formula	unit cell volume (lab-measured) [Å³]
WS2 (R3m, hexagonal axes, Z = 3, diffraction)	159.7